orthorhombic TbPtSn [Pnma, #62] / r²SCAN / rms Fermi velocity √⟨v_F²⟩ 0.52 ×10⁶ m/s / logarithmic moment ω_ln of the Eliashberg function 9.4 meV / Allen–Dynes root-mean-square phonon frequency ω_2 11 meV / electron-phonon coupling constant λ times mean square phonon energy 58 meV² / energy below which phonons contribute 50% of the EPC constant λ 9.3 meV / maximum phonon energy 24 meV
monoclinic magnesium molybdate (110) deposited on tetragonal magnesium hydride (101) / r²SCAN+rVV10 / separation work 0.76 J/m2 / shortest interfacial contact distance 1.91 Å / interfacial dipole -0.54 eV
YCo2Si2 [I4/mmm], (100) surface, 3.8 Å film / PBEsol / workfunction 4.27 eV
hexagonal CrMoS4 [P-6m2, #187] / r²SCAN+rVV10 / stiffness coefficient c11 193 GPa / stiffness coefficient c12 45.2 GPa / stiffness coefficient c13 14.6 GPa / stiffness coefficient c33 37.8 GPa / stiffness coefficient c44 9.0 GPa
GaSb/Zn0.125Cd0.625Mg0.25Se on GaSb(110) / HSE06 + spin-orbit coupling / barrier height for holes going from GaSb to Zn0.125Cd0.625Mg0.25Se 1.67 eV / theoretical band gap E_g of GaSb 0.593 eV / theoretical band gap E_g of Zn0.125Cd0.625Mg0.25Se 1.80 eV
tetragonal V5W4Mn [P4/mmm, #123] / r²SCAN / V 3d orbital occupancy per atom 3.9 / normalized first moment of the occupied V 3d projected density of states about E_F -1.66 eV / W 5d orbital occupancy per atom 5.1 / normalized first moment of the occupied W 5d projected density of states about E_F -2.22 eV / Mn 3d orbital occupancy per atom 5.8 / normalized first moment of the occupied Mn 3d projected density of states about E_F -2.26 eV
cubic aluminum phosphide (110)/tetragonal copper gallium sulfide (110), coincidence cell 4 / r²SCAN+rVV10 (remark: this method missed its lab check) / barrier height for holes going from AlP to CuGaS2 -0.44 eV / barrier height for electrons going from CuGaS2 to AlP 0.16 eV
monoclinic AgP2 [P21/c, #14], +1% isotropic strain within the (100) plane / evGW0@r²SCAN / theoretical smallest direct gap 1.246 eV
NbCoCuIn [F-43m], Ga substituting for Co, 1 in 8 / MACE-MPA-0 (machine-learned potential) / substitutional energy 0.66 eV
Pb2PdBr6 [P21/c] / r²SCAN and r²SCAN+rVV10 / ω_LO,max 250 cm^-1
AgCuHgSnTe4 [I-4], at 2 GPa / r²SCAN / theoretical bandgap 0.00 eV
monoclinic V2Mo5 [C2/m, #12] / HSE06 / formation energy -0.13 eV per atom
triclinic AgPH2Se4 [P1, #1] / r²SCAN / formation energy relative to the convex hull 27 meV per atom / cohesive energy per atom 2.69 eV per atom / ρ_calc 4.02 g/cm3
monoclinic La2Pt6Sn [C2/m, #12] / r²SCAN / reflectivity for light of wavelength 450 nm 48 % / reflectivity for light of wavelength 550 nm 52 % / reflectivity for light of wavelength 633 nm 57 % / reflectivity for light of wavelength 650 nm 58 %
CsHg2InBr4 [P1] / r²SCAN+rVV10 / CBM effective mass 1.50 m_e
rhombohedral MgHfO3 [R-3, #148], holes / r²SCAN + spin-orbit coupling / maximum power factor divided by relaxation time at 300 K 32 ×10¹⁰ W/(m K² s) / maximum power factor divided by relaxation time at 600 K 30 ×10¹⁰ W/(m K² s) / maximum power factor divided by relaxation time at 900 K 27 ×10¹⁰ W/(m K² s)
orthorhombic Ni3Pt3Al2 [Pmmm, #47] / r²SCAN / interband part of Im ε(ω) at a photon energy of 3 eV 13 / interband part of Im ε(ω) at a photon energy of 5 eV 6.9
trigonal BaSrAg2P2 (0001) [P-3m1, #164], terminated by a half layer of Ba over AgP / r²SCAN+rVV10 (remark: The ionisation energy lies outside the usual range, so it may be wrong) / isotropic part of the surface stress tensor (positive for tension) 0.7 N/m
rhombohedral In2Al5As4Sb3 [R3m, #160], [0001] axis strained uniaxially by +1.5% / r²SCAN / V/N 27.4 Å³ per atom
cubic MnFe2Si [Fm-3m, #225] / vdW-DF-cx / net magnetic moment μ 0.75 μB per atom; vs expt.: saturation moment per atom = 0.4625 μB (2 K, spontaneous magnetization)
PtNi2Ga [P4/mmm] / PBEsol+DMFT / max. long-lived d moment (PM state) 0.211 μ_B / maximum instantaneous local moment of a d shell 1.026 μ_B / mass enhancement factor 1.763
mullite-type Bi2Al4O9, iron substituting for aluminum, site multiplicity 4, Wyckoff letter e, coordinates 0 0 0.26 / r²SCAN with HSE06 band edges / no. of unpaired e⁻ (charge +2) 3 / no. of unpaired e⁻ (charge +1) 4 / no. of unpaired e⁻ (charge 0) 5 / no. of unpaired e⁻ (charge -1) 4
bismuth oxyiodide/MoSi2N4 heterobilayer / r²SCAN+rVV10 with HSE06 band edges (remark: this method failed a lab check: barrier for holes) / barrier height for holes going from MoSi2N4 to BiOI 0.823 eV
tetragonal Ta4FeAl [P4/mcc, #124] / r²SCAN (remark: metallic, and in good metals electrons carry most of the heat) / Pugh's ductility index (B/G) 1.83 / longitudinal speed of sound 4.98 km/s / sound velocity v_T (shear mode) 2.80 km/s / mean sound velocity v_m 3.12 km/s / Debye temperature 364 K / minimum lattice thermal conductivity 0.91 W/(m·K)